Simulation summary

AuRbTe (space group P6₃/mmc) | r²SCAN+rVV10 | shear elastic modulus 18 GPa | Young's modulus of elasticity 45 GPa
Ru₂Si₂SrY (space group P4mm) | r2SCAN meta-GGA | shear elastic modulus 42.0 GPa | Young's modulus of elasticity 101 GPa | Poisson's ratio 0.20 | mass density 5.60 g/cc | bulk modulus (K) 34.8 GPa | A_U 4.2
Cs2Ti2S9 (space group R3) | r²SCAN+rVV10 | shear elastic modulus 8.8 GPa | Young's modulus of elasticity 22.9 GPa | Poisson's ratio 0.30 | mass density 3.09 g/cc | bulk modulus (K) 17.9 GPa | A_U 2.2
MgPd5Au2 (space group I4/mmm) | r2SCAN meta-GGA | shear elastic modulus 52.0 GPa | Young's modulus of elasticity 141 GPa | Poisson's ratio 0.35 | mass density 12.6 g/cc | bulk modulus (K) 160 GPa | A_U 0.98
Cu₂O₅Y₂ (space group Pnma) | r²SCAN+U | shear elastic modulus 53 GPa | Young's modulus of elasticity 137 GPa
CoNi₂S₆ (space group P3̄) | r2SCAN meta-GGA | shear elastic modulus 73 GPa | Young's modulus of elasticity 175 GPa
FeCu5Al2 (space group P4/mmm) | r2SCAN meta-GGA | shear elastic modulus 51.6 GPa | Young's modulus of elasticity 139 GPa | Poisson's ratio 0.34 | mass density 7.29 g/cc | bulk modulus (K) 147 GPa | A_U 4.1
ordered LaGa₀.₅Al₁.₅ (space group Fmmm) | r2SCAN meta-GGA | shear elastic modulus 51.5 GPa | Young's modulus of elasticity 123 GPa | Poisson's ratio 0.19 | mass density 4.70 g/cc | bulk modulus (K) 64.2 GPa | A_U 0.24
Fe₅GaNi₆ (space group Immm) | r2SCAN meta-GGA | shear elastic modulus 79.6 GPa | Young's modulus of elasticity 209 GPa | Poisson's ratio 0.31 | mass density 8.56 g/cc | bulk modulus (K) 183 GPa | A_U 1.0
Co₃F₁₄Na₅ (space group P2₁/c) | r²SCAN+U | shear elastic modulus 25.6 GPa | Young's modulus of elasticity 64.6 GPa | Poisson's ratio 0.26 | mass density 3.41 g/cc | bulk modulus (K) 44.7 GPa | A_U 0.25
HAsTeO5 (space group P21/c) | r²SCAN+rVV10 | shear elastic modulus 22.3 GPa | Young's modulus of elasticity 56.4 GPa | Poisson's ratio 0.26 | mass density 4.65 g/cc | bulk modulus (K) 39.5 GPa | A_U 0.41
Ag₄Al₂MgY (space group R3̄m) | r2SCAN meta-GGA | shear elastic modulus 29.5 GPa | Young's modulus of elasticity 79.1 GPa | Poisson's ratio 0.34 | mass density 6.67 g/cc | bulk modulus (K) 79.9 GPa | A_U 1.8
CuO₂Ra (space group P4₂/mmc) | r²SCAN+U | shear elastic modulus 48 GPa | Young's modulus of elasticity 125 GPa
WC-type TeZr | r2SCAN meta-GGA | shear elastic modulus 59 GPa | Young's modulus of elasticity 147 GPa
CaO₃Sn (space group C2/c) | r2SCAN meta-GGA | shear elastic modulus 78.8 GPa | Young's modulus of elasticity 204 GPa | Poisson's ratio 0.30 | mass density 5.49 g/cc | bulk modulus (K) 166 GPa | A_U 0.19; vs measured: CaO3Sn (Pnma): shear modulus = 89.3 GPa (powder, ultrasonic interferometry), bulk modulus = 162.6 GPa (single crystal, single-crystal X-ray diffraction under pressure); CaO3Sn (perovskite type, Pnma): density = 5.572 g/cm³ (X-ray cell volume)
B₂CLaNi₂ (space group I4/mmm) | r2SCAN meta-GGA | shear elastic modulus 70 GPa | Young's modulus of elasticity 185 GPa
GaIrSe₃ (space group P2₁/m) | r²SCAN+rVV10 | shear elastic modulus 20.7 GPa | Young's modulus of elasticity 52.7 GPa | Poisson's ratio 0.27 | mass density 7.21 g/cc | bulk modulus (K) 29.3 GPa | A_U 4.1
C₁₄H₁₄CdCl₂N₂O₄ (space group P1̄) | r²SCAN+rVV10 | shear elastic modulus 6.8 GPa | Young's modulus of elasticity 18.2 GPa | Poisson's ratio 0.33 | mass density 2.00 g/cc | bulk modulus (K) 13.9 GPa | A_U 7.2
MgZr₅ (space group P4/mmm) | r2SCAN meta-GGA | shear elastic modulus 35.8 GPa | Young's modulus of elasticity 92.6 GPa | Poisson's ratio 0.29 | mass density 5.73 g/cc | bulk modulus (K) 74.2 GPa | A_U 0.99
Al₂HfIr₂Mn₂Ta (space group P4̄m2) | r2SCAN meta-GGA | shear elastic modulus 63.0 GPa | Young's modulus of elasticity 169 GPa | Poisson's ratio 0.34 | mass density 12.3 g/cc | bulk modulus (K) 176 GPa | A_U 3.3
β-K₂Te₂ (space group P6₃/mmc) | r²SCAN+rVV10 | shear elastic modulus 7.3 GPa | Young's modulus of elasticity 18.9 GPa | Poisson's ratio 0.29 | mass density 3.41 g/cc | bulk modulus (K) 14.5 GPa | A_U 0.64
Bi₄Cs₃Tl₇ (space group C2/m) | r²SCAN+rVV10 | shear elastic modulus 10 GPa | Young's modulus of elasticity 27 GPa
BiCuO₈W₂ (space group P1̄) | r2SCAN meta-GGA | shear elastic modulus 45.3 GPa | Young's modulus of elasticity 117 GPa | Poisson's ratio 0.29 | mass density 7.98 g/cc | bulk modulus (K) 79.8 GPa | A_U 1.3
Ge₅Rh₃Sc₂ (space group Cmc2₁) | r2SCAN meta-GGA | shear elastic modulus 49 GPa | Young's modulus of elasticity 131 GPa